Calculated properties

wurtzite-stannite Li2CdGeS4 by G0W0 with the Wannier-Mott model (from r²SCAN) (remark: with the binding by the Wannier-Mott model) → theoretical G0W0+BSE optical gap 3.97 eV, lowest zero-momentum exciton energy E_X (G0W0/BSE) 3.97 eV; vs measured: band gap = 3.15 eV
MgZn2Se3 (space group Cc) by G0W0 with the Wannier-Mott model (from r²SCAN) (remark: with the binding by the Wannier-Mott model) → theoretical G0W0+BSE optical gap 3.22 eV, lowest zero-momentum exciton energy E_X (G0W0/BSE) 3.22 eV
Na2Ba4O5 (space group R-3m) by G0W0 with the Bethe-Salpeter equation (from r²SCAN) → theoretical G0W0+BSE optical gap 3.99 eV, lowest zero-momentum exciton energy E_X (G0W0/BSE) 4.05 eV, theoretical binding energy of the exciton associated with the optical gap 0.60 eV